Calculated properties

NaLiOsBr<sub>6</sub> in P-31c, #163
functional: r2SCAN+rVV10
E<sub>f</sub>: -0.88 eV per atom

YZrAsS<sub>5</sub> in P2<sub>1</sub>, #4
functional: r2SCAN+rVV10
E<sub>f</sub>: -1.45 eV per atom

VNiRhGa in I-4m2, #119
functional: r2SCAN meta-GGA
E<sub>f</sub>: -0.47 eV per atom

MgCu2-type ErAl<sub>2</sub>
functional: r2SCAN meta-GGA
E<sub>f</sub>: -0.58 eV per atom

K3OI in Pm-3m
functional: r2SCAN+rVV10
E<sub>f</sub>: -1.44 eV per atom

V<sub>4</sub>P<sub>3</sub>S in P6<sub>3</sub>/mmc, #194, spin-paired calculation
functional: r2SCAN meta-GGA
E<sub>f</sub>: -0.93 eV per atom

HfV<sub>2</sub>O<sub>6</sub> in C2/m, #12
functional: HSE06 hybrid DFT
E<sub>f</sub>: -2.93 eV per atom

K<sub>2</sub>TiRuF<sub>6</sub> in Fm-3m, #225
functional: SevenNet-0 (machine-learned potential)
E<sub>f</sub>: -2.28 eV per atom

RhPdGe in Pnma
functional: r2SCAN meta-GGA
E<sub>f</sub>: -0.51 eV per atom

CrFeNi<sub>2</sub> in P4/mmm, #123
functional: r2SCAN meta-GGA
E<sub>f</sub>: -0.01 eV per atom

ordered Cd<sub>0.25</sub>Zn<sub>0.75</sub>Se<sub>0.25</sub>Te<sub>0.75</sub> in R3m, #160
functional: PET-OMAD-S (machine-learned potential)
E<sub>f</sub>: -0.45 eV per atom

YCrRu in Imma
functional: r2SCAN meta-GGA
E<sub>f</sub>: -0.11 eV per atom

Ba2SiTe4 in P21/m
functional: PBEsol+D3(BJ)
remark: doubtful: it includes the strain energy of another functional's geometry
E<sub>f</sub>: -1.02 eV per atom

CaAuAs in P-62m
functional: r2SCAN meta-GGA
E<sub>f</sub>: -0.93 eV per atom

Ru<sub>2</sub>CoAl<sub>3</sub> in P4/mmm, #123
functional: MS2
remark: doubtful: it includes the strain energy of another functional's geometry
E<sub>f</sub>: -0.64 eV per atom

Sr<sub>2</sub>Cu in I4/mcm, #140
functional: SCAN
E<sub>f</sub>: 0.03 eV per atom

ordered Hf<sub>0.5</sub>Zr<sub>0.5</sub>CuGa in P-3m1, #164, (1,1) superlattice
functional: DFT (PBEsol)
E<sub>f</sub>: -0.45 eV per atom

TiMn4Ga in C2/m
functional: r2SCAN meta-GGA
E<sub>f</sub>: -0.15 eV per atom

Al4BAs5 in R3m
functional: PET-OMAD-S (machine-learned potential)
E<sub>f</sub>: -0.22 eV per atom

MgIrCu in Imma, #74
functional: r2SCAN meta-GGA
E<sub>f</sub>: -0.22 eV per atom

BaPdAs<sub>2</sub> in Cmcm, #63
functional: r2SCAN meta-GGA
E<sub>f</sub>: -0.93 eV per atom

ScZrSnC in P6<sub>3</sub>mc, #186
functional: SOGGA
E<sub>f</sub>: -0.85 eV per atom

RhO2 in P-3m1
functional: r2SCAN+rVV10
E<sub>f</sub>: -0.77 eV per atom
expt.: RhO2 (P42/mnm): formation enthalpy -245 kJ/mol (extrapolated from measurements at 850 to 1,050 K, at 298 K, from a solid-state electrochemical cell's emf)

MgGe<sub>0.625</sub>Si<sub>0.375</sub>P<sub>2</sub> in I-42d, #122, random solid solution
functional: r2SCAN meta-GGA
E<sub>f</sub>: -0.45 eV per atom